Pt4Pd6LiAu [I4/mmm] was studied in DFT-PBEsol, where its near-Fermi-level density of states (DOS, window half-width ≈ 0.4 eV) equals 1.281 states/eV per atom, its shear modulus (VRH average) equals 63.18 GPa, its E_Hill equals 171.5 GPa, its C11 equals 251.7 GPa, its C12 equals 179.4 GPa and its C13 equals 173.5 GPa.
ThFeAsN [P4/nmm] was studied in DFT-HSE06, where its calculated min. direct gap equals 1.02 eV and its bandgap calculated with spin–orbit coupling (SOC) equals 1.02 eV.
Within r²SCAN+rVV10, Ba3Se2S [C2/c] (at 600 K) is found to have a wavenumber below which modes carry 50% of the heat in a polycrystal with 100 nm grains of 50 cm-1 and a wavenumber below which modes carry 90% of the heat in a polycrystal with 100 nm grains of 90 cm-1.
Within DFT-r2SCAN, CaO (+3% shear strain between [110] and [001]) (remark: without LO-TO splitting) is found to have an ω_max(Γ) of 293 cm-1. Experiment gives unstrained CaO (Fm-3m) a highest zone-centre phonon of 295 cm⁻¹ (infrared dielectric response).
Within r²SCAN+rVV10 with HSE06 band edges, a HfSe2/ZrSe2 heterobilayer (remark: this method failed a lab check: barrier for holes) is found to have a barrier height for holes going from ZrSe2 to HfSe2 of -0.0973 eV.
CaAsP [Cc] was studied in DFT-r2SCAN, where its E_above_hull equals 69 meV/atom, its energy of cohesion equals 3.63 eV atom⁻¹ and its ρ equals 3.53 g/cm³.
C10H11Cl2NO2 [Pc] was studied in r²SCAN+rVV10, where its E_above_hull equals 353 meV/atom, its energy of cohesion equals 4.60 eV atom⁻¹ and its ρ equals 1.59 g/cm³.
Within DFT-r2SCAN, ZrFe4Ir [F-43m] is found to have a shear modulus G of 87.0 GPa, a modulus of elasticity of 225 GPa, a Poisson ratio of 0.29, a ρ of 10.3 g/cm³, a hydrostatic bulk modulus of 183 GPa and a universal elastic anisotropy (AU) of 0.07.